DFT results

BaSr<sub>2</sub>Ge<sub>3</sub>O<sub>9</sub> in #2 was studied in r²SCAN, where its r2SCAN gap without the coupling equals 4.00 eV.
Within r²SCAN, C<sub>11</sub>H<sub>24</sub>BrNO<sub>2</sub> in #2 is found to have a r2SCAN gap without the coupling of 4.83 eV.
Within r²SCAN, Mg(H2SO4)2(HSO4)2 in P21/c is found to have a r2SCAN gap without the coupling of 7.04 eV.
Within r²SCAN, CuNbO<sub>3</sub> in #148 is found to have a r2SCAN gap without the coupling of 1.31 eV. Experiment gives CuNbO3 (C2/m) an optical gap of 2.0 eV (at an unstated temperature).
C14H14ClNO5 in P21 was studied in r²SCAN, where its r2SCAN gap without the coupling equals 2.11 eV.
Within r²SCAN, LiZnInF<sub>6</sub> in #102 is found to have a r2SCAN gap without the coupling of 4.82 eV.
Within r²SCAN, Sr<sub>2</sub>InNbO<sub>6</sub> in #12 is found to have a r2SCAN gap without the coupling of 4.13 eV.
Na2Sr2US6 in C2/m was studied in r²SCAN, where its r2SCAN gap without the coupling equals 1.17 eV.
NaGaOS in #26 was studied in r²SCAN, where its r2SCAN gap without the coupling equals 3.35 eV.
Within r²SCAN, argyrodite-type Ag<sub>7</sub>TaS<sub>6</sub> in #7 is found to have a r2SCAN gap without the coupling of 1.10 eV.
C<sub>12</sub>H<sub>28</sub>O<sub>4</sub>P<sub>2</sub>PtS<sub>4</sub> in #2 was studied in r²SCAN, where its r2SCAN gap without the coupling equals 2.72 eV.
Within r²SCAN, CsTlCaCl<sub>6</sub> in #149 is found to have a r2SCAN gap without the coupling of 3.02 eV.
Within r²SCAN, Sr<sub>2</sub>OTe in #63 is found to have a r2SCAN gap without the coupling of 2.07 eV.
La<sub>2</sub>MgSnO<sub>6</sub> in #148 was studied in r²SCAN, where its r2SCAN gap without the coupling equals 4.99 eV.
Within r²SCAN, wurtzite AlN in P63mc is found to have a r2SCAN gap without the coupling of 4.88 eV. Experimentally, AlN (P63mc) has a band gap of 6.02 eV.
Within r²SCAN, CsCdInF<sub>6</sub> in #74 is found to have a r2SCAN gap without the coupling of 4.11 eV.